First-principles data

[r²SCAN] Rb2AgCl2F2 (I4/mmm): absorption of a small sphere in water (400 to 700 nm) = 6.9 μm²/μm³, absorption of a small sphere in water (700 to 1350 nm) = 13 μm²/μm³
[HSE06] bismuth copper tungsten oxide BiCuW2O8 (P-1): theoretical least direct gap = 2.44 eV, theoretical band gap with spin-orbit coupling = 1.80 eV, theoretical least direct gap with spin-orbit coupling = 1.80 eV [lab value: smallest direct gap = 1.95 eV (triclinic, powder, UV-vis absorption), smallest direct gap = 1.97 eV (triclinic, powder, steady-state photoluminescence)]
[LDA] LaYCoNiSe6 (R3): density of states within about 0.4 eV of the Fermi level = 0.587 states/eV per atom, energy of mixing from La2CoNiSe6 and Y2CoNiSe6 in the R-3 structure = 11.85 meV/atom
[r²SCAN] scandium cobalt nickel phosphide ScCoNiP2 (I-4m2): width of hyperbolic range = 0.00 eV, mean interband ε2 from 800 to 2500 nm = 42
[r²SCAN] ordered Sr0.75Ca0.25Ag (Pm): resistivity times mean free path along worst axis = 29.0 ×10⁻¹⁶ Ω m²
[r²SCAN] O7Pr3Sb (Cmcm): shear modulus = 75.7 GPa, Young's modulus = 192 GPa, Poisson ratio = 0.27, density = 6.73 g/cm³, hydrostatic bulk modulus = 133 GPa, universal anisotropy index = 0.29
[r2SCAN+rVV10 with HSE06 band edges] MgGeP2(100) (I-42d) on top of InN(10-10) (P6_3mc): valence offset (film less substrate) = 0.89 eV, conduction offset (film less substrate) = 2.30 eV
[r2SCAN+U] FeGeNi2O6 (P1): energy above hull = 69 meV/atom, density = 5.90 g/cm³
[r²SCAN] erbium cadmium neptunium oxide ErCdNpO6 (P4_2nm): volume = 14 Å³/atom
[r²SCAN] MgHfSn2 (R-3m): states at the Fermi level = 0.36 per eV per atom
[r²SCAN] barium silver fluoride Ba2AgF8 (Immm): electron mass (along b) = 1.7 m_e
[HSE06] strontium lanthanum fluoride Sr2LaF7 (P3m1): theoretical least direct gap = 8.59 eV, theoretical band gap with spin-orbit coupling = 8.50 eV
[GGA-PBEsol] As2O8PbTi (C2/m), biaxially strained by +4.5% in the (010) plane: electron effective mass = 1.15 m_e
[r²SCAN] tantalum niobium carbide Ta2NbC2 (C2/c), (10-1)-oriented surface: adsorption energy of F by r2SCAN = -2.457 eV
[HSE06] amorphous Hf2Si2N2O5, substitutional C on the N site (C_N), avg. over sites (remark: this method failed its lab check in oxides; a learned potential made the glass): transition level above valence band (+2/+1) = 1.41 eV, transition level below conduction band (+2/+1) = 2.98 eV, transition level above valence band (+1/0) = 1.58 eV, transition level below conduction band (+1/0) = 2.80 eV, transition level above valence band (0/-1) = 1.77 eV, transition level below conduction band (0/-1) = 2.62 eV
[r²SCAN] La2Ru3B5 (C2): mean interband ε2 from 800 to 2500 nm = 24